Simulation summary

Formula & Space group & System & expt. & Method & Result \\
\hline
PdRuTe4 & P21/c & - & - & r2SCAN meta-GGA & average volume per atom 24 Å³/atom \\
Ni6OF11 & No. 8 & - & - & r2SCAN+U & O-site Vzz 16.8 ×10²¹ V/m²; O-site field-gradient asymmetry parameter 0.13; magnitude of the O quadrupole coupling constant 10.4 MHz; highest O NQR frequency 3.11 MHz \\
CaScGaS4 & No. 74 & - & - & r2SCAN meta-GGA & average volume per atom 22 Å³/atom \\
MnNi6As & No. 123 & - & - & r2SCAN+rVV10, from the optical spectrum & plasma frequency of the conduction electrons 4.21 eV \\
AgGeF3 & No. 14 & - & - & r2SCAN meta-GGA & average volume per atom 16 Å³/atom \\
HfZrTi2P2 & I4mm & - & - & r2SCAN meta-GGA & electronic density of states near the Fermi level (within about 0.2 eV) 0.442 states/eV per atom; Hill-averaged shear modulus GH 94.14 GPa; isotropic Young's modulus in the Voigt–Reuss–Hill (VRH) scheme 236.6 GPa; C11 249.5 GPa; C12 138.3 GPa; C13 91.50 GPa \\
Cu2CdGeTe4 (101) & No. 121 & outermost layer a half-occupied layer of Cd, subsurface Te & - & r2SCAN+rVV10 & outward displacement of the outermost Cd atoms relative to the slab centre -1.64 angstrom \\
CeSi3N5 & No. 19 & - & - & HSE06 hybrid DFT & calculated VBM–CBM gap 4.3 eV \\
Sr2BiGaO6 (101) & No. 87 & outermost layer a half-occupied layer of Ga, subsurface O, from the bulk band edges & - & r2SCAN meta-GGA & E_vac − E_VBM 5.6 eV \\
CaSc2HfS6 & No. 146 & - & - & r2SCAN meta-GGA & vibrational frequency with the highest IR intensity 267 cm^-1; maximum IR mode intensity 2463 km/mol; combined IR intensity of all vibrational modes 8021 km/mol; highest infrared-active longitudinal optical mode frequency 389 cm^-1 \\
BaIn2O4 & P21/m & interstitial O, in the growth that favours it most & - & r2SCAN with HSE06 band edges & charge-state +2 formation energy (EF at the VB maximum) 0.57 eV; charge-state +1 formation energy (EF at the VB maximum) 1.28 eV; charge-state 0 formation energy (EF at the VB maximum) 2.02 eV; charge-state -1 formation energy (EF at the VB maximum) 4.26 eV; charge-state -2 formation energy (EF at the VB maximum) 7.01 eV \\
Zr3Ge2SiN8 & No. 160 & - & - & DFT (PBEsol) & average volume per atom 12 Å³/atom \\
Li8As2Po & Immm & - & - & r2SCAN meta-GGA & number of electrons in occupied 4s states per As atom 1.7; As 4s-band center vs. VBM (occupied states) -9.68 eV; number of electrons in occupied 4p states per As atom 4.9; As 4p-band center vs. VBM (occupied states) -1.53 eV; number of electrons in occupied 6p states per Po atom 5.2; Po 6p-band center vs. VBM (occupied states) -2.78 eV \\
BiRuSe & No. 14 & - & - & r2SCAN meta-GGA & splitting of the top two valence bands 0.01 eV \\
Au2TiAl & Pmmn & - & - & r2SCAN meta-GGA & bulk modulus 155 GPa \\
orthorhombic IrSi & - & - & volume 13.99 Å³/atom (diffraction) & r2SCAN meta-GGA & average volume per atom 14 Å³/atom \\